Simulation summary

Crystal; Symmetry; Functional; ΔHf [eV/atom]; expt.
AgIO3; Pca2_1; SCAN; -0.37; formation enthalpy = -171 kJ/mol (at 298 K, from a thermochemical table)